1. AgBC4N2P2 in Cmm2, orthorhombic: r²SCAN (remark: doubtful) electron effective mass 2.68 electron masses
2. N12P6SZn4 in I-43m, cubic, interstitial H (H_i): r²SCAN with HSE06 band edges transition level above valence band (+1/-1) 3.77 eV, transition level below conduction band (+1/-1) 2.06 eV
3. HfSiS0.25Se0.75 in P4/nmm, tetragonal, random alloy: r²SCAN+rVV10 formation energy -1.17 eV per atom
4. lanthanum lutetium oxide(11-20) in P3m1, trigonal, 7.5 Å film: HSE06@PBE calculated band gap 4.33 eV; vs experimental value: bulk LaLuO3 (perovskite, Pnma): optical gap = 5.6 eV
5. P4Ru6Zr in P-6m2, hexagonal: r²SCAN mean Bader charge (Zr) 1.82 e, mean Bader charge (Ru) -0.06 e, mean Bader charge (P) -0.36 e
6. CrGa2MnPd4 in P4/mmm, tetragonal: r²SCAN with spin–orbit coupling orbital moments (spins along c, Pd) 0.002 μB, orbital moments (spins along a, Pd) 0.003 μB
7. CaSb2F12 in C2: r²SCAN and r²SCAN+rVV10 largest Pockels coefficient 0.68 pm/V, largest n3r 2.03 pm/V, largest n3r over the permittivity along the field 0.48 pm/V
8. AgBr5GaLi in C2/c, monoclinic: r²SCAN+rVV10 shifted to the HSE06 gap refractive index at long wavelengths 1.90, electronic permittivity 3.62, refractive index at 589 nm 1.95, birefringence at long wavelengths 0.069, birefringence at 589 nm 0.077, Abbe number 25
9. Rb2Pu(BO3)2 in R-3m: r²SCAN+U quadrupole coupling size (B) 2.62 MHz, highest NQR line (B) 1.31 MHz, field gradient Vzz (O) -6.72 ×10²¹ V/m², field gradient's asymmetry (O) 0.64, quadrupole coupling size (O) 4.16 MHz, highest NQR line (O) 1.17 MHz
10. indium niobate in Pnc2, orthorhombic, electrons: HSE06 with spin–orbit coupling Seebeck coefficient at 300 K (doping 1e+18 per cm³) -726 μV/K, Seebeck coefficient at 300 K (doping 1e+19 per cm³) -528 μV/K, Seebeck coefficient at 300 K (doping 1e+20 per cm³) -333 μV/K, Seebeck coefficient at 300 K (doping 1e+21 per cm³) -155 μV/K
11. IrSbSe4 in C2/m, monoclinic, holes: r²SCAN with spin–orbit coupling (remark: The undoped crystal's own electrons and holes change the coefficient by 10 μV/K or more up to 10¹⁸ per cm³ at 600 K and up to 10¹⁹ at 900 K, and the second set's often at heavier doping and lower temperature too. Those values hang on the gap, and on giving electrons and holes the same relaxation time. r2SCAN usually makes a gap too narrow. HSE06 gives these bands a gap of 0.95 eV) Seebeck coefficient at 300 K (doping 1e+18 per cm³) 499 μV/K, Seebeck coefficient at 300 K (doping 1e+19 per cm³) 303 μV/K, Seebeck coefficient at 300 K (doping 1e+20 per cm³) 126 μV/K, Seebeck coefficient at 300 K (doping 1e+21 per cm³) 72 μV/K
12. spinel CuRh2S4 in Fd-3m: r²SCAN phonon-limited resistivity at 300 K 210.0 μΩ cm; vs experimental value: resistivity = 5000 μΩ cm (spinel, 300 K)
13. RbYBr4 in C2/c, (010) surface: r²SCAN+rVV10 surface energy 0.15 J/m²
14. TiCoSn in Pnma: r²SCAN bulk modulus 113 GPa
15. CsLa2NaTe4 in P2/m, monoclinic, on the lattice of NaLa2TlTe4: B3LYP lowest optical phonon at the zone centre (negative if imaginary) 39.22 cm⁻¹
16. Ag3AuSc4 in P4/mmm, tetragonal: r²SCAN mean Bader charge (Sc) 1.58 e, mean Bader charge (Ag) -1.51 e, mean Bader charge (Au) -1.79 e
17. cubic antiperovskite Ca3GeO in Pm-3m, cubic, at 2 GPa: SOGGA11 volume 21.7 Å³ per atom; vs experimental value: Ca3GeO (Pm-3m) at ambient pressure: volume = 21.14 Å³/atom (diffraction)
18. 1L-SnO/AuAl2(111) interface: r²SCAN+rVV10 with HSE06 band edges (remark: the sheet didn't stay whole; this method failed a lab check: a barrier's change between two contacts, against spectra) electron barrier 1.61 eV, hole barrier 2.37 eV
19. cubic cadmium sulfide in F-43m, cubic: PBEsol, with the gap widened to HSE06's electronic permittivity with the gap widened to HSE06's 5.3, static permittivity with the gap widened to HSE06's 9.2
20. tungsten dichloride dioxide in Pmc2_1, orthorhombic, F-for-O substitution (F_O), site 2a at 0 0.49 0.48: r²SCAN+rVV10 with HSE06 band edges (remark: further charges may be stable; Its formation energy is below zero at every Fermi level, so either the crystal takes up this defect in bulk, or a competing phase that would limit it isn't listed) unpaired electrons (charge +1) 0.00, unpaired electrons (charge 0) 1
21. LiRh2Si2 in P4/mbm, tetragonal: r²SCAN with spin–orbit coupling (remark: The undoped crystal's own electrons and holes change the coefficient by 10 μV/K or more up to 10²¹ per cm³ at 300 K, up to 10²¹ at 600 K and up to 10²¹ at 900 K, and the second set's often at heavier doping and lower temperature too. Those values hang on the overlap, and on giving electrons and holes the same relaxation time. HSE06 gives these bands no gap) undoped Seebeck coefficient (300 K) 4 μV/K, undoped Seebeck coefficient (600 K) 5 μV/K, undoped Seebeck coefficient (900 K) 6 μV/K
22. CClGdN2 in P2_1/m, monoclinic: r²SCAN electrons per atom (filled shells, N 2p) 3.9, band centre from the valence band top (filled shells, N 2p) -3.14 eV, electrons per atom (filled shells, Cl 3p) 5.4, band centre from the valence band top (filled shells, Cl 3p) -2.47 eV
23. ZnV3O8 in Iba2: r²SCAN+U gap slope with pressure -28.8 meV/GPa, calculated gap slope with log volume 3.46 eV, calculated least direct gap slope with log volume 3.40 eV, log moment slope with log volume 0.34, hydrostatic bulk modulus 120 GPa
24. Cd2O8Pb3 in P4_332, cubic: r²SCAN formation energy -1.04 eV per atom
25. Nd2Br3 in C2/m: r²SCAN+rVV10 formation energy -1.79 eV per atom
26. Pnnm RuSb2(010) on I4/mmm Bi2O2Se(103), fit 3: r²SCAN+rVV10 with HSE06 band edges valence offset (film less substrate) 0.440 eV, conduction offset (film less substrate) 0.0130 eV
27. Mg4Rh5W in P4/mmm, tetragonal: r²SCAN interband ε2 (0.5 eV) 85, interband ε2 (0.75 eV) 41, interband ε2 (1 eV) 26, interband ε2 (1.25 eV) 29, interband ε2 (1.5 eV) 23, interband ε2 (2 eV) 15
28. Hf3SiN in Cmcm: optB88-vdW (remark: doubtful: it includes the strain energy of another functional's geometry) formation energy -1.31 eV per atom
29. Bi4PdPt2 in C2/m, monoclinic: r²SCAN+rVV10 elastic constant (C11) 125 GPa, elastic constant (C12) 63.8 GPa, elastic constant (C13) 53.3 GPa, elastic constant (C22) 126 GPa, elastic constant (C23) 69.3 GPa, elastic constant (C33) 106 GPa
30. Al5Ge(100) in Cmmm, orthorhombic: r²SCAN surface energy 0.85 J/m²
31. Au2Ba8PtRh(010) in P2/m, monoclinic, terminated by Ba2Pt over Ba2Au: r²SCAN work function 2.29 eV
32. Ga5AlP4As2 in P3m1, -2% uniaxial strain along [11-20]: r²SCAN energy relative to the unstrained cell 3.542 meV/atom, uniaxial stress, positive in tension -2.689 GPa